Calculated properties

MgZnO₂ (R3̄m, no. 166), Li substituting for Zn / DD-RSH-CAM (remark: further charges may be stable) / transition level above valence band (+1/-1): 1.12 eV / transition level below conduction band (+1/-1): 4.93 eV
La2FePtN (P4/mmm) / r²SCAN / mean Bader charge (La): 1.55 e / mean Bader charge (Fe): 0.27 e / mean Bader charge (Pt): -1.70 e / mean Bader charge (N): -1.66 e
US₂Cl₂ (C2/m, no. 12) / r2SCAN+rVV10 shifted to the HSE06 gap / calculated onset above band gap: 0.10 eV / onset of direct absorption at 10 per μm: 3.37 eV / direct absorption at 589 nm: 0.00 per μm / efficiency of an ideal solar cell 0.5 μm thick by direct absorption: 7.8 %
CsAgCl2 (P4/nmm), electrons / HSE06 with spin–orbit coupling / Seebeck coefficient at 300 K (doping 1e+18 per cm³): -362 μV/K / Seebeck coefficient at 300 K (doping 1e+19 per cm³): -176 μV/K / Seebeck coefficient at 300 K (doping 1e+20 per cm³): -51 μV/K
silver orthothiophosphate (Ag₃PS₄) (Pmn2₁, no. 31), Ir substituting for P, 1 out of 4 / HSE06 / calculated widest gap near the Fermi level: 1.337 eV / calculated gap between filled and empty levels: 1.337 eV [measured: undoped Ag3PS4 (Pmn21): optical gap = 2.43 eV (at room temperature, by diffuse reflectance)]
Ni6IrZn5 (Immm) / r²SCAN / plasma frequency: 3.15 eV / rms Fermi velocity: 2.64 ×10⁵ m/s / resistivity times mean free path: 14.7 ×10⁻¹⁶ Ω m² / lowest plasma frequency: 2.88 eV / highest plasma frequency: 3.55 eV / resistivity times mean free path along best axis: 11.0 ×10⁻¹⁶ Ω m²
GaAl₃BP₅ (R3m, no. 160) / PBEsol (remark: doubtful) / mean electronic relative permittivity: 9.450 / long-wavelength refractive index (mean over directions): 3.074
LiCuMn2O6 (Cm) / r2SCAN+U / electron mass (along b): 1.2 m_e / electron mass (along a): 1.3 m_e
HfPd₄Pt₄ (I4/mmm, no. 139) / r²SCAN / formation energy: -0.52 eV/atom
In₃GaAlSb₅ (Imm2, no. 44) / PBEsol / bulk modulus: 46 GPa
CaMg2Cu2Ge2 (R-3m) / r²SCAN / field gradient Vzz (Ge): 3.57 ×10²¹ V/m² / field gradient's asymmetry (Ge): 0.00 / quadrupole coupling size (Ge): 16.9 MHz / highest NQR line (Ge): 2.82 MHz
C₁₀H₁₀F₃NO₇ (P1̄, no. 2) / r2SCAN+rVV10 / hole mass (at 18° from a): 9.1 m_e / hole mass (at 13° from [110]): 17 m_e
NiRhAl₂ (R3m, no. 160), in the unit cell of NiAgAl₂ / r²SCAN / mean distance to the nearest neighbour: 2.499 Å / mean distance from the Rh site to its 12 nearest neighbours: 2.724 Å
Ti₂Co₃Ir₃ (R3̄m, no. 166), periodic 1/1 multilayer / PBEsol+DMFT / largest lasting moment of a d shell in the paramagnet: 0.400 μB / largest instantaneous moment of a d shell: 1.584 μB / mass enhancement of the quasiparticles: 1.446
Ca₃CdTe₂Br₄ (R3m, no. 160) / HSE06+D3 / formation energy: -1.79 eV/atom
Ba₂ZnN₂ (I4/mmm, no. 139), interstitial N / HSE06 / transition level above valence band (+1/0): 0.56 eV / transition level below conduction band (+1/0): 0.71 eV / transition level above valence band (0/-1): 0.83 eV / transition level below conduction band (0/-1): 0.44 eV